First-principles data

We ran r2SCAN meta-GGA on Sc2Ru3Ir in P63/mmc and found that its modulus of elasticity in shear is 67.3 GPa, its Young's modulus (Y) is 183 GPa, its negative ratio of transverse to axial strain is 0.36, its D_calc is 10 g/cm³, its inverse volume compressibility is 214 GPa and its Ranganathan–Ostoja-Starzewski anisotropy index is 0.28.
When Sc2Ni21B6 in Fm-3m is calculated with r2SCAN meta-GGA, the modulus of elasticity in shear is 95 GPa and the Young's modulus (Y) is 251 GPa.
When TiB3O6 in C2/c is calculated with r2SCAN meta-GGA, the modulus of elasticity in shear is 61 GPa and the Young's modulus (Y) is 158 GPa.
When Tl2ZrS3 in P21/m is calculated with r2SCAN+rVV10, the modulus of elasticity in shear is 19.0 GPa, the Young's modulus (Y) is 48.9 GPa, the negative ratio of transverse to axial strain is 0.28, the D_calc is 6.53 g/cm³, the inverse volume compressibility is 37.1 GPa and the Ranganathan–Ostoja-Starzewski anisotropy index is 1.6.
We ran r2SCAN+rVV10 on La2InBi4 in P-4m2 and found that its modulus of elasticity in shear is 25.9 GPa, its Young's modulus (Y) is 66.3 GPa, its negative ratio of transverse to axial strain is 0.28, its D_calc is 8.91 g/cm³, its inverse volume compressibility is 48.4 GPa and its Ranganathan–Ostoja-Starzewski anisotropy index is 0.79.
We ran r2SCAN meta-GGA on Fe13Ir3 in P4/mmm and found that its modulus of elasticity in shear is 93 GPa and its Young's modulus (Y) is 243 GPa.
When Ca3LaMg4 in P4/mmm is calculated with r2SCAN meta-GGA, the modulus of elasticity in shear is 15.2 GPa, the Young's modulus (Y) is 38.6 GPa, the negative ratio of transverse to axial strain is 0.27, the D_calc is 2.35 g/cm³, the inverse volume compressibility is 28.1 GPa and the Ranganathan–Ostoja-Starzewski anisotropy index is 3.6.
We ran r2SCAN meta-GGA on LaCu4Au in F-43m and found that its modulus of elasticity in shear is 30.5 GPa, its Young's modulus (Y) is 84.0 GPa, its negative ratio of transverse to axial strain is 0.38, its D_calc is 10.3 g/cm³, its inverse volume compressibility is 114 GPa and its Ranganathan–Ostoja-Starzewski anisotropy index is 0.02.
We ran r2SCAN meta-GGA on monoclinic gallium(III) sulfide and found that its modulus of elasticity in shear is 26.6 GPa, its Young's modulus (Y) is 64.6 GPa, its negative ratio of transverse to axial strain is 0.21, its D_calc is 3.56 g/cm³, its inverse volume compressibility is 36.2 GPa and its Ranganathan–Ostoja-Starzewski anisotropy index is 0.39. Experimentally, it has a density of 3.65 g/cm³ (298 K) and a bulk modulus of 47 GPa (powder, high-pressure X-ray diffraction).
We ran r2SCAN+rVV10 on HgSbP in P3m1 and found that its modulus of elasticity in shear is 16 GPa and its Young's modulus (Y) is 43 GPa.
When palladium silicide in P4/nmm is calculated with r2SCAN meta-GGA, the modulus of elasticity in shear is 58.7 GPa, the Young's modulus (Y) is 159 GPa, the negative ratio of transverse to axial strain is 0.35, the D_calc is 9.14 g/cm³, the inverse volume compressibility is 175 GPa and the Ranganathan–Ostoja-Starzewski anisotropy index is 1.0. In experiments on Pd2Si (P-62m), the density is 9.6 g/cm³.
When LiUN2 in I41/amd is calculated with r2SCAN meta-GGA, the modulus of elasticity in shear is 68.9 GPa, the Young's modulus (Y) is 181 GPa, the negative ratio of transverse to axial strain is 0.31, the D_calc is 8.49 g/cm³, the inverse volume compressibility is 161 GPa and the Ranganathan–Ostoja-Starzewski anisotropy index is 0.23.
We ran r2SCAN+rVV10 on Ba3SeS2 in P-3m1 and found that its modulus of elasticity in shear is 25.5 GPa, its Young's modulus (Y) is 64.2 GPa, its negative ratio of transverse to axial strain is 0.26, its D_calc is 4.55 g/cm³, its inverse volume compressibility is 44.5 GPa and its Ranganathan–Ostoja-Starzewski anisotropy index is 1.0.
We ran r2SCAN meta-GGA on La3Ge3Si in Imm2 and found that its modulus of elasticity in shear is 44.9 GPa, its Young's modulus (Y) is 112 GPa, its negative ratio of transverse to axial strain is 0.24, its D_calc is 6.24 g/cm³, its inverse volume compressibility is 72.6 GPa and its Ranganathan–Ostoja-Starzewski anisotropy index is 0.67.
We ran r2SCAN+U on Ni2TiO4 in Fd-3m and found that its modulus of elasticity in shear is 75 GPa and its Young's modulus (Y) is 199 GPa.
When GeV2O6 in P4_2/mnm is calculated with r2SCAN+U, the modulus of elasticity in shear is 141 GPa and the Young's modulus (Y) is 358 GPa.